Calculated properties

intermetallic Ti4CuZn5 (space group #123) by DFT (r2SCAN) -> Cu–Zn nearest-neighbor distance 2.54 Å, Ti–Zn nearest-neighbor distance 2.78 Å
Na2PdH6 (space group Fm-3m) by DFT (r2SCAN) (remark: without LO-TO splitting) -> highest optical phonon frequency at Γ 2006 cm-1
Ra2SrSe3 (radium strontium selenide) (space group #164), native Se interstitial (Se_{i}), under the most favorable growth conditions for the defect by r²SCAN+rVV10 with HSE06 band edges (remark: further charges may be stable) -> formation energy in the +2 charge state with the Fermi level at the valence band maximum 0.30 eV, formation energy in the +1 charge state with the Fermi level at the valence band maximum 0.90 eV, formation energy in the 0 charge state with the Fermi level at the valence band maximum 1.40 eV, formation energy in the -1 charge state with the Fermi level at the valence band maximum 4.17 eV, formation energy in the -2 charge state with the Fermi level at the valence band maximum 6.60 eV
In0.625V0.375N (space group #186), randomly mixed alloy by DFT (r2SCAN) (remark: The cell didn't keep the structure that is given, since its atoms moved up to 0.9 Å from their sites, so its values are those of a distorted form) -> alloy formation energy relative to the end members 184.1 meV per atom, enthalpic interaction parameter 1.571 eV per shared site, ρ_calc 6.19 g/cm³, deviation from Vegard's law, (V − V_Vegard)/V_Vegard 4.5 %
Sc2Rh3Sn2 (space group R3m) by DFT (r2SCAN) -> electronic density of states N(E_F) with SO coupling 0.34 per eV per atom
intermetallic TaPdAu (space group #44) by DFT (r2SCAN) -> ΔH_f -0.3 eV per atom
chalcopyrite silver gallium disulfide, Co-for-Ga substitution (Co_{Ga}) by hybrid DFT (HSE06) -> E_ZPL (electron capture, initial charge 0) 1.98 eV, Franck-Condon shift d_FC for capture of an electron by a center of charge 0 0.23 eV, ⟨ħω⟩ (e⁻ capture, initial q = 0) 40 meV, lower bound on the Huang–Rhys factor S for electron capture in charge state 0 5.7, classical energy barrier to non-radiative electron capture by the defect in charge state 0 3.39 eV, emission maximum assuming radiative electron capture by a center of charge 0 1.75 eV
intermetallic Hf5GaSn3 (space group #193) by DFT (r2SCAN) -> plasma energy ħω_p 2.93 eV, Fermi velocity v_F (rms) 3.59 ×10⁵ m/s, ρ_0 × λ 22.4 ×10⁻¹⁶ Ω m², ω_p,min 2.36 eV, maximum plasma frequency 3.82 eV, ρλ product along the best axis 15.4 ×10⁻¹⁶ Ω m²
Mg3TiIr4 (space group P4/mmm) by DFT (r2SCAN) -> ħω_p (intraband, unscreened) 6.24 eV, minimum Drude plasma frequency over polarization directions 6.16 eV, lowest plasmon frequency 19.13 eV, percentage of solar radiation absorbed by an opaque slab 39 %, light transmittance τ_v of a 10 nm layer 18 %, hyperbolic bandwidth 0.00 eV
cubic strontium nickel molybdate by hybrid DFT (HSE06) -> magnitude of the largest Ni magnetic moment within atomic spheres 1.72 μ_B [measured: Sr2NiMoO6 (I4/m): ordered moment = 1.88 μB (for Ni, at 20 K, by neutron diffraction, on a powder)]
Be2 Po1 Te1 (100) surface (space group #33) by r²SCAN+rVV10 -> E_surf 0.5 J m-2
C2/m In2Si2O7(110) covered by Pm-3m ScPt(110) by r²SCAN+rVV10 -> shortest nearest-neighbour distance across the interface 1.97 Å, interface dipole -0.96 eV
intermetallic La4Pt3Sn (space group #25) by DFT (r2SCAN) -> avg. Bader charge (La) 1.47 e, avg. Bader charge (Pt) -1.57 e, avg. Bader charge (Sn) -1.15 e
As3 Sc4 Te1 (space group #194) by DFT (r2SCAN) -> EFG V_zz (Te) 3.31 ×10²¹ V/m², Te quadrupolar asymmetry parameter η_Q 0.00
V6Si5 (vanadium silicide) (space group #72) by DFT (r2SCAN) -> Fermi-level density of states 0.61 per eV per atom
zinc-blende CdS (space group F-43m) by HSE06+D3 -> volume per atom 25 A^3/atom [measured: volume = 24.81 Å³/atom (diffraction)]
AuSnTe3 (gold tin telluride) (space group #2) by r²SCAN+rVV10 -> E_F-referenced center of mass of the occupied Te 5s partial DOS -11.33 eV, number of electrons in occupied 5p states per Te atom 4.2, E_F-referenced center of mass of the occupied Te 5p partial DOS -2.89 eV
Ba2EuPaO6 (space group P21/c) by DFT (r2SCAN) -> convex hull distance ΔE_hull 0.0 meV per atom, cohesive energy E_c 6.42 eV per atom, ρ_calc 7.31 g/cm³, formation energy per atom including spin-orbit coupling -3.467 eV per atom
intermetallic ScMgIn (space group #189) by r²SCAN+rVV10 -> bulk modulus B_0 63 GPa
N4 Nb4 O1 S3 (space group #1) by hybrid DFT (HSE06) -> volume per atom 14 A^3/atom
As2Te2S (space group R-3m) by r²SCAN+D4 -> ΔH_f 0.0 eV per atom
Cs3As2Cl9 (space group P-3m1), at 300 K by r²SCAN+rVV10 -> 50% quantile of the κ_L-weighted phonon frequency distribution 29 cm-1, 90% quantile of the κ_L-weighted phonon frequency distribution 173 cm-1
Ti4P3 on Ge(110) by r²SCAN with HSE06 band edges (remark: this method failed its lab check) -> barrier height Φ_Bn 0.53 eV, barrier height Φ_Bp 0.13 eV
MgLaCu2Ga2 (space group P-3m1), (10-10) surface, 11.0 Å film by r²SCAN+SOC -> work function Φ 4.3 eV